- K2SrThSe4 in P2/m: r²SCAN + SOC spin-orbit split-off energy 0.28 eV, spin splitting of the valence band 0.00 meV, valence-band spin-splitting coefficient α 0.00 eV Å, spin splitting of the conduction band 0.00 meV, k-linear conduction-band spin-splitting coefficient 0.00 eV Å
- AlGePSr2 in P21/m, Ge(Al): r²SCAN+rVV10 with HSE06 band edges ε(+/0) − E_v 0.47 eV, E_c − ε(+/0) 0.21 eV
- Co2FeW in P4/mmm: DFT-r2SCAN W 5d orbital occupancy per atom 5.0, centre of gravity of the occupied W 5d states with respect to the Fermi energy -3.84 eV, Fe 3d orbital occupancy per atom 6.8, centre of gravity of the occupied Fe 3d states with respect to the Fermi energy -2.95 eV, Co 3d orbital occupancy per atom 7.9, centre of gravity of the occupied Co 3d states with respect to the Fermi energy -2.25 eV
- AlIr3La2Si4 in P-4m2: DFT-r2SCAN d_NN(Ir–Si) 2.43 angstrom, d_NN(Al–Si) 2.55 angstrom, d_NN(La–Si) 3.20 angstrom
- C2GaMn4Si in P-6m2: DFT-r2SCAN magnetic moment per atom 0.0 Bohr magnetons per atom
- Ca2N8Si5 in Cc: DFT-r2SCAN highest principal lattice thermal conductivity (LTC) at room temperature from an r2SCAN phonon BTE calculation 7.54 W m-1 K-1
- potassium stannate in Pnma, at 300 K: DFT-r2SCAN median mean free path of heat carriers 2.5 nm, v_median of heat-carrying phonons 2.3 km/s, median relaxation time of heat-carrying phonons 1.3 ps
- rock salt zirconium nitride in Fm-3m, -2.4% biaxial strain in the (111) plane: DFT-r2SCAN V/N 12 A^3/atom [lab value: unstrained ZrN (Fm-3m): volume 11.99 Å³/atom (diffraction)]
- Au6ZnAl in P-6m2: DFT-r2SCAN λ at the reflectance dip 460 nm, R at the reflectance dip 41 %
- Cs2CeFe2O6 in R-3m: r²SCAN+U Cs 5p orbital occupancy per atom 5.9, occupied Cs 5p band center relative to the valence band maximum -7.21 eV, Ce 5d orbital occupancy per atom 1.5, occupied Ce 5d band center relative to the valence band maximum -2.85 eV, Ce 4f orbital occupancy per atom 0.9, occupied Ce 4f band center relative to the valence band maximum -1.47 eV
- Ca3Cu2Ga4 in C2/m: DFT-r2SCAN electric field gradient (EFG) V_zz at copper nuclei 6.88 ×10²¹ V/m², EFG asymmetry (Cu) 0.07, Cu quadrupolar coupling magnitude 36.6 MHz, Cu NQR frequency ν_NQR (highest line) 18.3 MHz
- MoNNa3O3 in Pmn21, conduction-band electrons: HSE06 + SOC maximum power factor divided by relaxation time at room temperature with a Seebeck coefficient magnitude of at least 100 μV/K 6.5 ×10¹⁰ W/(m K² s)
- Cl6CsLiU in P312: r²SCAN+U m_n* parallel to the (001) plane 27 m_0
- Co2NbTa in P21/m, (010) surface, 7.8 Å film: DFT-r2SCAN near-Fermi-level density of states (DOS, window half-width ≈ 0.2 eV) 0.895 states/eV per atom
- CdO2Sr2Te2Zn in P3m1: HSEsol m_e* 0.23 m_0
- C2GaSbSc4 in P-6m2: DFT-PBEsol lowest optical phonon frequency at Γ (imaginary shown as negative) 68.77 cm⁻¹
- Bi2Sn3Te6 in R3m: r²SCAN+rVV10 total solar absorptance of an opaque surface 39 %, visible transmittance T_vis at a film thickness of 10 nm 12 %, width of the photon-energy range with hyperbolic dispersion 0.00 eV, mean imaginary dielectric constant ε₂ due to interband transitions at wavelengths of 800 to 2500 nm 33
- Au7In4Pd in P-1: DFT-r2SCAN electric field gradient (EFG) V_zz at palladium nuclei -4.67 ×10²¹ V/m², EFG asymmetry (Pd) 0.41, Pd quadrupolar coupling magnitude 74.5 MHz, Pd NQR frequency ν_NQR (highest line) 21.7 MHz
- Al2Mg2S3Te2 in P-3m1: r²SCAN+rVV10 K_0 36 GPa
- CS14 in R-3m, at 6 GPa: AM05 calculated lowest direct bandgap 2.149 eV
- a-(SiO2)0.83(Al2O3)0.17: r²SCAN+rVV10 (remark: a learned potential made the glass) volumetric mass density 2.374 g/cm3, Young's modulus 74.148 GPa, average number of nearest neighbors per cation 4.053, mean bond length 1.662 angstrom, energy of formation -2.999 eV per atom
- stannite Cu2ZnSiS4 in I-42m: DFT-r2SCAN ordinary refractive index 2.576, refractive index for light polarized along the c axis 2.653
- Au/ZnS(110) contact: DFT-r2SCAN interface energy 1.05 J/m2
- Ca2O12Rb2S3 langbeinite: DFT-r2SCAN ion-clamped dielectric constant (r²SCAN) 2.35